Computed values

When rhombohedral MgGeN2 (space group R3m, rhombohedral) is calculated with PBEsol, the C33 is 300.9 GPa, the C44 is 52.17 GPa, the Poisson's ratio (Voigt–Reuss–Hill average) is 0.284, the polycrystalline longitudinal sound velocity is 7.313 km s⁻¹, the transverse sound velocity vt of the polycrystalline aggregate is 4.018 km s⁻¹ and the elastic-constant Debye temperature TD is 583.0 K. When rhombohedral ZrNbMoC2 (space group R3m, rhombohedral) is calculated with PBEsol, the N(E) within ~0.2 eV of EF is 0.299 states/eV per atom, the Hill-averaged shear modulus GH is 128.0 GPa, the VRH Young's modulus is 324.7 GPa, the C11 is 442.6 GPa, the C12 is 103.8 GPa and the C13 is 145.8 GPa. When orthorhombic Mg14ZnIn (space group Amm2, orthorhombic) is calculated with PBE, the theoretical band gap Eg is 0.0 eV. When WBe22 (space group Fd-3m) is calculated with r²SCAN, the B0 is 137 GPa. When orthorhombic Sr2PdO3 (space group Immm, orthorhombic) is calculated with PBE, the theoretical minimum vertical band gap is 0.551 eV. When trigonal Sr2CaH6 (space group P-3m1, trigonal) is calculated with r²SCAN+rVV10, the conduction-band effective mass is 0.53 m₀. We ran PET-OMAD-S (machine-learned potential) on ε-TiH2 (at 3 GPa) and found that its C44 is 27.44 GPa, its Poisson's ratio (Voigt–Reuss–Hill average) is 0.435, its polycrystalline longitudinal sound velocity is 6.824 km s⁻¹, its transverse sound velocity vt of the polycrystalline aggregate is 2.315 km s⁻¹ and its elastic-constant Debye temperature TD is 413.4 K. We ran r²SCAN on rhombohedral Li2AgAl2 (space group R-3m, rhombohedral) and found that its ρ is 3.84 g/cm³, its ΔE vs. competing phases is -11 meV atom⁻¹, its E_coh is 2.87 eV per atom and its DOS at EF is 0.17 per eV per atom. We ran r²SCAN+U on triclinic Cs2MnO4 (space group P-1, triclinic) (remark: the magnetic order is undecided) and found that its maximum local moment m_max is 0.82 Bohr magnetons, its saturation magnetization is 0.08 T and its energy advantage of parallel spin alignment over the best alternative arrangement is 0.0 meV per magnetic atom. We ran r²SCAN+D4, averaged at 300 K on rhombohedral Ag3I2Cl (space group R3m, rhombohedral) and found that its average hole effective mass is 1.48 m₀. When CaHSeI (space group P63mc) is calculated with r²SCAN+rVV10, the average volume per atom is 29 Å³/atom. When V2AlC MAX phase is calculated with r²SCAN, the average volume per atom is 12 Å³/atom. We ran r²SCAN+rVV10 on SrPt2Sb2 (space group P4/nmm) and found that its total magnetic moment per atom is 0.0 Bohr magnetons per atom. When marcasite FeS2 (space group Pnnm) (+3% uniaxial strain along [001], other dimensions held) is calculated with HSE06, the theoretical minimum vertical band gap is 2.564 eV. When α-Zr (space group P6_3/mmc, hexagonal) (at 3 GPa) is calculated with PBE (remark: without LO-TO splitting), the highest phonon wavenumber at q = 0 (without LO–TO splitting) is 166 cm^-1. We ran r²SCAN+rVV10 on tetragonal Na4TiS4 (space group P-42_1c, tetragonal) and found that its B0 is 30 GPa. We ran r²SCAN on hexagonal ScBC (space group P-6m2, hexagonal) and found that its ΔHf is -0.7 eV per atom. When LiGa (space group Fd-3m) is calculated with r²SCAN, the ρ is 4.33 g/cm³, the E_coh is 2.57 eV per atom and the DOS at EF is 0.08 per eV per atom. When trigonal BAl2PAs2 (space group P3m1, trigonal) is calculated with PET-OMat-S (machine-learned potential) (remark: without LO-TO splitting), the highest phonon wavenumber at q = 0 (without LO–TO splitting) is 626 cm^-1. When hexagonal ordered Ti2Ge0.5Si0.5C (space group P-6m2, hexagonal) is calculated with r²SCAN, the B0 is 170 GPa. When monoclinic ordered Mg0.75Hg0.25S0.75Se0.25 (space group Pm, monoclinic) is calculated with PET-OMat-S+D3(BJ) (machine-learned potential), the lowest zone-centre optic mode frequency (negative when imaginary) is 25.25 cm^-1. We ran r²SCAN+rVV10 on cubic Cu3AlS4 (space group P-43m, cubic) and found that its total magnetic moment per atom is 0.0 Bohr magnetons per atom. When monoclinic Li5Ni2SbO8 (space group C2/m, monoclinic) (double counting: following, kelvin: 600) is calculated with PBEsol+DMFT at 600 K, the magnetic-ion contribution to the states at the poorer edge of that gap is 46 %. We ran MS2 on CsCl-type LiPb and found that its average volume per atom is 21 Å³/atom. In the lab, it shows a volume of 21.84 Å³/atom (diffraction).